Calculated properties

r²SCAN predicts that SrGa3B4O12 (No. 155) (remark: may be too low, without LO-TO splitting) has a highest phonon frequency of 1318 cm-1.
r²SCAN+rVV10 predicts that Bi2ZnRa2 (No. 72) has a field gradient Vzz (Ra) of 8.04 ×10²¹ V/m², a field gradient's asymmetry (Ra) of 0.87, a field gradient Vzz (Zn) of 0.41 ×10²¹ V/m², a field gradient's asymmetry (Zn) of 0.62, a quadrupole coupling size (Zn) of 1.22 MHz and a highest NQR line (Zn) of 0.345 MHz.
r²SCAN gives Co3LuB2 (No. 191) a unscreened plasma energy of free electrons of 3.51 eV, a least unscreened plasma energy over polarisations of 2.67 eV, a lowest plasmon of 13.90 eV, a plasmonic quality −ε1/ε2 at 633 nm of 0.11, a sunlight absorbed by an opaque piece of 44 % and a daylight through a 10 nm film of 28 %.
r²SCAN gives SnAgTh (No. 194) a colour CIELAB (L*) of 77, a colour CIELAB (a*) of 3, a colour CIELAB (b*) of -1 and a colour CIELAB (C*) of 3.
vdW-DF3-opt2 predicts that NaLiTa2O6 (R3) (1 + 1 superlattice) has a mean electron effective mass of 0.90 electron masses.
r²SCAN predicts that the 119Sn Mössbauer spectrum of HfPd5Sn (P4/mmm) has an isomer shift against CaSnO3 or SnO2 (Sn) of 1.63 mm/s, a quadrupole splitting (Sn) of 0.34 mm/s, a field gradient Vzz (Sn) of -4.14 ×10²¹ V/m² and a field gradient's asymmetry (Sn) of 0.00.
r²SCAN gives AlGa4Sb4As (No. 119) (remark: doubtful) a lowest optical phonon at the zone centre (negative if imaginary) of 48.62 cm⁻¹.
r²SCAN gives CuLaSe2 (No. 51) a lowest optical phonon at the zone centre (negative if imaginary) of 27.90 cm⁻¹.
r²SCAN+rVV10 with HSE06 band edges predicts that the N_S defect in Al4CdSb4S (No. 160) (in the growth that favours it most) has a formation energy with Fermi level in mid gap of 2.91 eV.
r²SCAN gives Mn2Sr2O4Se (No. 62) a rms displacement along one axis at 298 K (Sr) of 0.096 Å, a rms displacement along one axis at 298 K (Mn) of 0.085 Å, a rms displacement along one axis at 298 K (O) of 0.090 Å and a rms displacement along one axis at 298 K (Se) of 0.104 Å.
r²SCAN+rVV10 gives Sr6PS4 (No. 63) an electrons outside the atoms per formula unit of 0.30.
MACE-MPA-0 (machine-learned potential) gives AlAg2ZnBa4 (No. 5) a transverse speed of sound in a polycrystal of 1.335 km/s and an elastic Debye temperature of 133.4 K.
r²SCAN+rVV10 gives Ti0.82Al0.18Ox glass (remark: a learned potential made the glass; this method failed its lab check; its conductivities tend to be low) a Allen-Feldman thermal conductivity (600 K) of 1.48 W/(m K).
r²SCAN gives InNi2S3 (No. 7) a nearest neighbours (Ni–S) of 2.22 Å and a nearest neighbours (In–S) of 2.46 Å.
r²SCAN gives Pd6Mn2B (No. 123) a mean Bader charge (Mn) of 0.96 e, a mean Bader charge (Pd) of -0.37 e and a mean Bader charge (B) of 0.27 e.
r²SCAN gives Sn2GaMg3 (No. 15) an electrons per atom (filled shells, Sn 5p) of 3.3 and a band centre from the Fermi level (filled shells, Sn 5p) of -2.97 eV.
r²SCAN predicts that CaCo2SiP (I4mm) has a formation energy of -0.72 eV per atom.
HSE06+SOC predicts that holes in Bi2WO10Te2 (No. 15) has a Seebeck coefficient at 600 K (doping 1e+18 per cm³) of 693 μV/K, a Seebeck coefficient at 600 K (doping 1e+19 per cm³) of 495 μV/K, a Seebeck coefficient at 600 K (doping 1e+20 per cm³) of 300 μV/K and a Seebeck coefficient at 600 K (doping 1e+21 per cm³) of 125 μV/K.
r²SCAN predicts that La2Pt2Sb (P4/mbm) has a states at Fermi level with spin-orbit coupling of 0.65 per eV per atom.
HSE gives Ag2MgCaCs2S4 (No. 21) a computed band gap of 3.51 eV.
r²SCAN+rVV10 gives MoCrGaTe4 (No. 143) a volume of 27.0 Å³ per atom.
r²SCAN gives MgAc2Yb (No. 225) an interband ε2 (3 eV) of 10 and an interband ε2 (5 eV) of 2.4.
derived from HSE06, and from the study of doping limits (r²SCAN, against HSE06's band edges) predicts that ordered Hg0.25Zn0.75O (No. 31) has a span between the two doping limits of 2.29 eV.
r²SCAN+rVV10 gives CrSeCl (No. 156) a mean electron effective mass of 1.30 electron masses.
r²SCAN with HSE06 band edges gives the Mg_Ga defect in GaMgF5 (No. 20) (remark: further charges may be stable) a unpaired electrons (charge 0) of 1 and a unpaired electrons (charge -1) of 0.00.
r²SCAN+rVV10 gives AlInMgSe4 (No. 82) a lattice thermal conductivity along a at 300 K by the Boltzmann equation in r2SCAN of 4.79 W/(m K), a lattice thermal conductivity along b at 300 K by the Boltzmann equation in r2SCAN of 4.79 W/(m K), a lattice thermal conductivity along c at 300 K by the Boltzmann equation in r2SCAN of 7.01 W/(m K), a free path beyond which half of the heat is carried at 300 K by the Boltzmann equation in r2SCAN of 93.4 nm, a mean lattice thermal conductivity with one isotope of each element at 300 K by the Boltzmann equation in r2SCAN of 5.64 W/(m K) and a share of the heat-carrying phonons' scattering that is by four-phonon collisions at 300 K by the Boltzmann equation in r2SCAN of 9.0 %.
r²SCAN gives Ba10TiRu4O20 (Fmm2) a bulk modulus of 115 GPa.
r²SCAN+rVV10 with HSE06 band edges predicts that the Ir(100)–single-layer MoTe2 interface (remark: this method failed a lab check: a barrier's change between two contacts, against spectra) has an electron barrier of 0.785 eV and a hole barrier of 0.591 eV.
r²SCAN predicts that Rb2Zn(SeO4)2·6H2O (P21/c) has a bulk over shear modulus of 2.73, a longitudinal sound speed of 3.66 km/s, a transverse sound speed of 1.82 km/s, a mean sound speed of 2.04 km/s, a Debye temperature of 268 K and a minimum lattice thermal conductivity of 0.79 W/(m K).
PBEsol+U gives the (001) surface of Ruddlesden-Popper strontium orthotitanate (No. 139) (12.5 Å film) (remark: doubtful: it includes the strain energy of another functional's geometry) a surface energy of 0.73 J/m².
r²SCAN predicts that Co3B (Cmcm) has a permittivity at 633 nm (ε1) of -3.0 and a permittivity at 633 nm (ε2) of 21.
PET-MAD-S 1.6 (machine-learned potential) predicts that CuAl2-type NiTa2 (+3% biaxial strain in the (001) plane) has a volume of 16.0 Å³ per atom. In experiments on unstrained NiTa2 (I4/mcm), the volume is 15.69 Å³/atom (diffraction).